Crystal, Symmetry, experiment, Functional, Remark, ΔHf [eV atom⁻¹]
ZnSb₂Se, R3m, -, r²SCAN+D3(BJ), -, -0.29
XeF₄, P2₁/c, "formation enthalpy -261.5 kJ/mol, or -0.5421 eV/atom (solid, 298 K)", r²SCAN+rVV10, -, -0.77
Cd₂Al₈Sb₂AsP₅Se₂, Pm, -, HSE, -, -0.59
Sr29Ac2O32, C2/m, -, r²SCAN, -, -2.99
YScF₆, P2₁/m, -, r²SCAN, -, -4.34
ThNi₂Zn, R3̄m, -, r²SCAN, -, -0.42
211 MAX phase V₂AlC, -, "formation enthalpy -188.3 kJ/mol (298 K, from measured equilibrium temperature)", r²SCAN, -, -0.62
CaBiInBr₆, P3̄1c, -, r²SCAN+rVV10, -, -1.28
CdI2-type PdTe₂, -, "formation enthalpy -0.2617 eV/atom (298.15 K, solution calorimetry)", r²SCAN, -, -0.33
Co₅Pt, Cmmm, -, r²SCAN, -, -0.04
CsTlSe₄, Cm, -, r²SCAN+rVV10, -, -0.50
Y₃AlO₆, R3̄, -, r²SCAN, -, -3.70
LiNbSe₃, R3c, -, LAK, doubtful: it includes the strain energy of another functional's geometry, -0.86
MnF₃, Pnma, MnF3 (C2/c): formation enthalpy -1071 kJ/mol (298.15 K), r²SCAN+U+rVV10, -, -2.76
Sc₂VMoGa₂, P4̄m2, -, r²SCAN, -, -0.45
Sc₂SnP, Cmcm, -, r²SCAN, -, -1.12
Cs₂HgBr₃Cl, Cm, -, GGA-PBEsol, doubtful: it relaxed to a cell whose proportions differ from the given one's by over 8%, -1.39
YIrP, P6̄m2, -, GGA-PBEsol, -, -1.18
Ti₅Ru₄In, P4/mmm, -, r²SCAN, -, -0.68
WPdNi₂Ge₂, P4mm, -, LDA, doubtful: it includes the strain energy of another functional's geometry, -0.19
ordered HgTe₀.₇₅Se₀.₂₅, Pmn2₁, -, r²SCAN+rVV10, -, -0.17
Mn₂Ge, Pnma, -, r²SCAN, -, -0.17
LaMgAuP₂, P3m1, -, r²SCAN, -, -1.07
Ag₂Sc₃AsTe₄, R3̄m, -, r²SCAN+rVV10, -, -1.05